Simulation summary

tetragonal Al3AgLa2Ge4 (space group P-4m2) by DFT (r2SCAN) -> K0 77 GPa
KMgF3(100)/BaS(100) heterojunction by r2SCAN+rVV10 with HSE06 band edges -> Ev(KMgF3) - Ev(BaS) -4.42 eV, Ec(KMgF3) - Ec(BaS) 2.32 eV
amorphous Si0.58Mg0.42O1.58 by r2SCAN+rVV10 (remark: a learned potential made the glass; this method failed its lab check; its conductivities tend to be low) -> AF thermal conductivity at 300 K 1.06 W/(m·K), coefficient of thermal diffusivity at 300 K 0.498 mm²/s
Y2Sc2Rh (space group C2/c) by DFT (r2SCAN) -> number of electrons per f.u. not assigned to any atom 0.36
Mo3B2(110)/BaCu2Se2(001) by r2SCAN+rVV10 with HSE06 band edges (remark: this method failed a lab check: a barrier's change between two metals on one substrate) -> Ec − EF at the interface 0.80 eV, EF − Ev at the interface 0.89 eV
tetragonal SnPt2Sc2 (space group P4/mbm) by DFT (r2SCAN) -> E_form -1.16 eV atom⁻¹
monoclinic MoV6 (space group C2/m) by DFT (r2SCAN) -> V/N 13.7 Å3/atom
monoclinic Au3AlO6 (space group C2/m), -1% strain applied along the [010] axis by DFT (r2SCAN) (remark: doubtful: two programs disagree under PBEsol) -> V/N 12.2 Å3/atom
wurtzite aluminum nitride, +1% strain applied along the [0001] axis by PET-OMat-S (machine-learned potential) -> V/N 10.7 Å3/atom; vs experiment: unstrained AlN (P63mc): volume = 10.43 Å³/atom (diffraction)
hexagonal Ga4BaO7 (space group P63/m) by DFT (r2SCAN) -> average on-site IFC (Ba) 98 N/m, average on-site IFC (Ga) 326 N/m, average on-site IFC (O) 231 N/m
tetragonal GaNiLiF6 (space group P42nm) by r2SCAN+U -> number of electrons in occupied 3d states per Ni atom 8.1, DOS-weighted average of E − E_VBM over occupied Ni 3d states -1.33 eV, number of electrons in occupied 4s states per Ga atom 0.4, DOS-weighted average of E − E_VBM over occupied Ga 4s states -6.16 eV, number of electrons in occupied 4p states per Ga atom 0.5, DOS-weighted average of E − E_VBM over occupied Ga 4p states -4.18 eV
trigonal Rh3Ru2 (space group P-3m1) by DFT (r2SCAN) -> modulus of elasticity in shear 174 GPa, elastic modulus (E) 437 GPa
trigonal VTaPaO6 (space group P-31c) by r2SCAN+U -> electron DOS effective mass 32 m0, effective conduction band density of states (300 K) 4.6e+21 cm^-3, energy offset of the next same-spin conduction band 0.00 eV, hole eff. mass 30 m0, density-of-states mass md* for holes 22 m0, NV (300 K) 2.6e+21 cm^-3
monoclinic N3H12FeP2O6F4 (space group P21/m) by hybrid DFT (HSE06) -> largest magnitude of the magnetisation integrated over one Fe-centred atomic sphere 4.07 μ_B, largest magnitude of the magnetisation integrated over one F-centred atomic sphere 0.13 μ_B
rhombohedral Be7BP3 (space group R3m) by DFT (r2SCAN) -> theoretical density 2.26 g/cm^3, cohesive energy per atom 4.08 eV atom⁻¹
tetragonal FeBiO4 (space group I41md), absolute temperature 600 K by r2SCAN+U -> median MFP of heat-carrying phonons 21 nm, median heat-carrier speed 2.8 km/s, median τ of heat-carrying phonons 6.6 ps
orthorhombic AgErSe2 (space group P212121) by DFT (r2SCAN) -> E_form -1.42 eV atom⁻¹
tetragonal HgGa3Ti4 (space group I4/mmm) by hybrid DFT (HSE06) -> minimum optical phonon frequency ω_min at the Γ point (imaginary modes negative) 95.28 cm^-1
tetragonal AgPt3Ba2Ge4 (space group P-4m2) by DFT (r2SCAN) (remark: metallic, and in good metals electrons carry most of the heat) -> K/μ 2.60, longitudinal sound velocity 3.78 km/s, S-wave velocity VS 1.91 km/s, average sound speed v_avg 2.14 km/s, Debye temperature (ΘD) 230 K, κ_min 0.55 W/(m·K)
orthorhombic NiPt(NH3)4(C2O4)2·4H2O (space group I222) by r2SCAN+U+rVV10 -> magnetization 0.062 T
tetragonal CoFeSrSi2 (space group I-4m2) by DFT (r2SCAN) -> mean-field critical temperature 436 K, Weiss temperature θW -783 K
Ca2ZnO3 (space group Cmc21) by DFT (r2SCAN) -> number of electrons in occupied 3d states per Zn atom 10, DOS-weighted average of E − E_VBM over occupied Zn 3d states -4.31 eV, number of electrons in occupied 2p states per O atom 5.4, DOS-weighted average of E − E_VBM over occupied O 2p states -1.63 eV
cubic Ir3Sr2O9 (space group I23) by DFT (r2SCAN) -> DOS(EF) 0.13 per eV per atom
C17H22O5S (space group P1) by r2SCAN+rVV10 shifted to the HSE06 gap -> static refractive index n(0) 1.70, high-frequency dielectric constant ε∞ 2.89, n(589 nm) 1.73, zero-frequency electronic birefringence Δn(0) 0.178, birefringence at 589 nm 0.203, Abbe's number 32
cubic CdDy2Te4 (space group Fd-3m) by r2SCAN+rVV10 -> K0 47 GPa
orthorhombic AgLaSrTe2Se (space group Cmcm) by hybrid DFT (HSE06) -> calculated electronic band gap 1.60 eV
monoclinic MoO2(10-1)/ZnTe(110) stack by r2SCAN+rVV10 -> minimum distance across the interface d_min 1.93 Å, interface dipole potential step ΔV -0.143 eV
CsTiF4 (space group P4/nmm) by r2SCAN+U -> average on-site IFC (Cs) 34 N/m, average on-site IFC (Ti) 356 N/m, average on-site IFC (F) 107 N/m
hexagonal MoVS4 (space group P-6m2) by r2SCAN+rVV10 -> magnetization 0.10 T, spin polarization of the density of states at the Fermi level -56 %
tetragonal ordered Si0.5Ge0.5O2 (space group I-4) by r2SCAN+D3(BJ) -> maximum phonon frequency at Γ (simulation cell) 1107 cm^-1, ΔH_mix relative to SiO2 (I-42d) and GeO2 (I-42d) 10.04 meV/atom
orthorhombic Bi6Ca4O13 (space group Amm2) by DFT (PBEsol) -> V/N 16.0 Å3/atom
Al2GeS (space group I-42d) by DFT (r2SCAN) (remark: signs depend on the cell's orientation) -> piezo constant e14 0.21 C/m², piezo constant e36 0.13 C/m²